Crystal & Symmetry & System & Theory & Remark & Result & observed \\
\hline
orthorhombic Al$_{10}$Si$_2$O$_{19}$ & Cmc2$_1$ & - & DFT-r2SCAN & - & B$_0$ 167 GPa & Al5SiO9.5 (alloy, mullite, Pbam): bulk modulus = 169.4 GPa (single crystal, 298 K, derived from single-crystal elastic constants, Brillouin spectroscopy) \\
monoclinic lanthanum(III) sulfide (La$_2$S$_3$) & C2/m & (010) face, t$_{film}$ = 12.6 Å & DFT-PBEsol & - & valence band maximum below the vacuum level 4.98 eV & - \\
YRh2Al10 & Cmcm & - & DFT-r2SCAN & - & plasma frequency 2.62 eV; v$_F$,rms 3.67 ×10⁵ m/s; product of resistivity and mean free path 29.4 ×10⁻¹⁶ Ω m²; smallest principal plasma frequency 2.19 eV; ω$_p$,max 2.97 eV; electrical resistivity times electron mean free path (ρ·λ) for transport along the best axis 22.6 ×10⁻¹⁶ Ω m² & - \\
RbSn & I41/acd & - & DFT-r2SCAN & - & density 4.00 g cm⁻³; energy above the lowest-energy combination of other phases -133 meV atom⁻¹; cohesive energy E$_c$ 2.38 eV atom⁻¹ & - \\
tetragonal MgInBi$_2$ & P4/mmm & - & r2SCAN+rVV10 & - & ε″ (interband, 0.5 eV) 32; ε″ (interband, 0.75 eV) 38; ε″ (interband, 1 eV) 34; ε″ (interband, 1.25 eV) 30; ε″ (interband, 1.5 eV) 34; ε″ (interband, 2 eV) 24 & - \\
orthorhombic Zn$_2$NBr & Pnma & - & DFT-r2SCAN & - & n-type DOS effective mass 0.24 m_0; conduction-band effective DOS at 300 K 3e+18 per cm³; spacing of the two lowest CBs 1.59 eV; effective mass of holes 1.4 m_0; m*$_{DOS}$,h 3.9 m_0; hole effective density of states (Nv) at 300 K 1.9e+20 per cm³ & - \\
orthorhombic nickel monophosphide (NiP) & Pbca & - & r2SCAN+SOC & The undoped crystal's own electrons and holes change the coefficient by 10 μV/K or more up to 10²¹ per cm³ at 300 K, up to 10²¹ at 600 K and up to 10²¹ at 900 K, and the second set's often at heavier doping and lower temperature too. Those values, of which some even have their sign reversed, hang on the overlap, and on giving electrons and holes the same relaxation time. r2SCAN can close a real gap. HSE06 gives these bands no gap & σ$_{aa}$/τ at zero doping and T = 300 K 120 ×10¹⁸ per Ω m s; σ$_{aa}$/τ at zero doping and T = 600 K 130 ×10¹⁸ per Ω m s; σ$_{aa}$/τ at zero doping and T = 900 K 140 ×10¹⁸ per Ω m s; undoped conductivity σ along lattice vector b divided by scattering time τ at 300 K 160 ×10¹⁸ per Ω m s; undoped conductivity σ along lattice vector b divided by scattering time τ at 600 K 170 ×10¹⁸ per Ω m s; undoped conductivity σ along lattice vector b divided by scattering time τ at 900 K 190 ×10¹⁸ per Ω m s & - \\
monoclinic Mg$_6$Se$_5$S & C2/m & substitutional F impurity at the S site & DD-RSH-CAM & - & (+1/0) charge transition level above the VBM 3.22 eV; (+1/0) charge transition level below the CBM 0.01 eV; (0/-1) charge transition level above the VBM 3.23 eV; (0/-1) charge transition level below the CBM 0.00 eV & - \\
TiNb4 & C2/m & - & optB88-vdW & - & V/N 17.7 Å³ per atom & - \\
rhombohedral La$_2$NiTe & R$\bar{3}$m & - & r2SCAN+rVV10 & - & N(E$_F$) 0.38 per eV per atom & - \\
monoclinic Y(CH$_3$ON)$_2$(HCO$_2$)$_3$ & C2 & - & DFT-HSE06 & - & calculated direct gap E$_g$^dir 6.50 eV; calculated band-gap energy (incl. SOC) 6.44 eV & - \\
rhombohedral MgNiBr$_4$ & R$\bar{3}$m & - & r2SCAN+U+rVV10 & - & saturation magnetic polarisation J$_s$ 0.16 T & - \\
tetragonal Pd$_8$In$_2$As & P4/mmm & - & DFT-r2SCAN & - & calculated E$_{gap}$ 0.00 eV & - \\
trigonal C$_6$H$_6$Br$_2$ & P3$_2$21 & - & r2SCAN+rVV10 shifted to the HSE06 gap & - & static refractive index n(0) 1.98; high-frequency dielectric constant 3.91; optical constant n at 589 nm 2.14; long-wavelength refractive-index anisotropy 0.524; birefringence value (Δn) at λ = 589 nm 0.814; photon energy hν at the 1 per micron onset of direct absorption 3.02 eV & - \\
tetragonal Bi$_2$ZnO$_4$ & P4/ncc & - & r2SCANh & - & high-frequency dielectric constant 4.96; minimum optical phonon frequency at q = 0 -73 cm-1; top of the phonon spectrum at Γ with the LO–TO correction applied 600 cm-1 & - \\
Ni$_2$TbSb$_2$ & P4/nmm & - & DFT-r2SCAN & - & partial DOS of Tb 5d states at E$_F$ per eV and Tb atom 0.43; partial DOS of Ni 3d states at E$_F$ per eV and Ni atom 0.43; partial DOS of Sb 5s states at E$_F$ per eV and Sb atom 0.031; partial DOS of Sb 5p states at E$_F$ per eV and Sb atom 0.24 & - \\
monoclinic Sc$_2$Hf & C2/m & - & DFT-r2SCAN & - & partial DOS of Sc 3d states at E$_F$ per eV and Sc atom 0.64; partial DOS of Hf 5d states at E$_F$ per eV and Hf atom 0.66 & - \\
triclinic Li$_2$PdP$_4$O$_{12}$ & P$\bar{1}$ & - & DFT-HSE06 & - & calculated direct gap E$_g$^dir 4.12 eV; calculated band-gap energy (incl. SOC) 4.03 eV & - \\
tetragonal Pd$_2$AgAu$_9$ & P4/mmm & - & DFT-r2SCAN & - & V/N 17.0 Å³ per atom & - \\
monoclinic ordered ScPtIn$_{1.5}$Al$_{0.5}$ & Cm & - & DFT-r2SCAN & - & calculated band-gap energy (incl. SOC) 0.00 eV & - \\
monoclinic NaMo$_2$O$_2$Cl$_6$ & C2/m & - & r2SCAN+U+rVV10 & - & V$_{zz}$ at the Na nucleus 0.19 ×10²¹ V/m²; Na quadrupolar asymmetry parameter η$_Q$ 0.12; Na quadrupolar coupling constant C$_Q$ (absolute value) 0.487 MHz; highest NQR transition frequency for Na 0.244 MHz; V$_{zz}$ at the Mo nucleus -17.2 ×10²¹ V/m²; Mo quadrupolar asymmetry parameter η$_Q$ 0.30 & - \\
trigonal RuNi$_2$Al$_3$ & P$\bar{3}$m1 & +0.75% (11$\bar{2}$0) biaxial strain & PBEsol+DMFT & - & largest lasting magnetic moment of any d shell in the paramagnetic regime 0.097 μ_B; maximum instantaneous local moment of a d shell 1.354 μ_B; mass enhancement m*/m 1.197 & - \\
rhombohedral GdNi$_3$Al$_9$ & R32 & - & DFT-r2SCAN & - & V$_{zz}$ at the Gd nucleus -0.38 ×10²¹ V/m²; Gd quadrupolar asymmetry parameter η$_Q$ 0.00; Gd quadrupolar coupling constant C$_Q$ (absolute value) 11.8 MHz; highest NQR transition frequency for Gd 5.90 MHz; V$_{zz}$ at the Ni nucleus 0.75 ×10²¹ V/m²; Ni quadrupolar asymmetry parameter η$_Q$ 0.24 & - \\
Bi16Mg7InO48 & Fmmm & - & DFT-r2SCAN & - & net magnetic moment μ 0.00 Bohr magnetons per atom & - \\
monoclinic ordered Cs$_{0.5}$Rb$_{0.5}$OsO$_4$ & C2/m & - & r2SCAN+rVV10 & - & μ_Os 0.31 μ_B & - \\
Si$_{0.75}$Ge$_{0.25}$/Si(110) heterostructure with an interfacial Ge or Si atom replaced by N & - & areal density 1.19 × 10¹⁴ cm⁻² & DFT-HSE06 & another sort of site lies lower; the alloy is an ordered stand-in & interface segregation energy E$_{seg}$ with respect to bulk Si -0.18 eV; segregation energy E$_{seg}$ from the Si$_{0.75}$Ge$_{0.25}$ interior 0.04 eV; solute partitioning energy from silicon into Si$_{0.75}$Ge$_{0.25}$ -0.22 eV; change in ΔE$_v$ and ΔE$_c$ (Si$_{0.75}$Ge$_{0.25}$ − Si) 0.00 eV & - \\
monoclinic ordered Zr$_2$In$_{0.5}$Ga$_{0.5}$ & C2/m & - & DFT-PBEsol & - & V/N 20.7 Å³ per atom & - \\
BaAl4O7 & Pmn21 & C on O's site, site 4b at 0.22 0.86 0.33, in the growth that favours it most & r2SCAN with HSE06 band edges & - & formation energy E$_f$ of the defect with charge +4 for a Fermi level at the top of the valence band -5.89 eV; formation energy E$_f$ of the defect with charge +3 for a Fermi level at the top of the valence band -3.90 eV; formation energy E$_f$ of the defect with charge +1 for a Fermi level at the top of the valence band 1.33 eV; formation energy E$_f$ of the defect with charge -1 for a Fermi level at the top of the valence band 7.03 eV; formation energy E$_f$ of the defect with charge -2 for a Fermi level at the top of the valence band 11.45 eV & - \\
Rb3(B12H12)Cl & R-3m & - & GW (G₀W₀@r2SCAN) & - & calculated direct gap E$_g$^dir 8.01 eV; quasiparticle weight at the valence band maximum 0.82; QP weight at the CBM 0.86; calculated band-gap energy (incl. SOC) 8.00 eV; calculated direct gap E$_g$,dir with spin-orbit coupling included 8.00 eV & - \\
FeSi-type manganese silicide & - & - & DFT-r2SCAN & - & DOS within ~0.2 eV of E$_F$ 0.274 states/eV per atom; DOS spin polarization near E$_F$ -51.41 %; Voigt–Reuss–Hill shear modulus 105.5 GPa; VRH Young's modulus 266.2 GPa; C11 352.0 GPa; C12 102.7 GPa & C11 = 316.5 GPa (cubic B20, single crystal, 300 K, resonant ultrasound spectroscopy), C12 = 85 GPa (B20 cubic, 6.5 K) \\
A-type lanthanum(III) oxide & - & complex formed by a substitutional F impurity at the O site and a substitutional Ge impurity at the La site & DFT-HSE06 & the host may rearrange around F_O–Ge_La(-2) & E$_b$ (positive if bound) for (F$_{\mathrm{O}}$-Ge$_{\mathrm{La}}$)[-2] from F$_{\mathrm{O}}$[+1] + Ge$_{\mathrm{La}}$[-3] 0.58 eV & - \\
tetragonal tetraiodomethane (CI$_4$) & I$\bar{4}$2m & - & rVV10 & - & electron effective mass m* 0.63 m_0 & - \\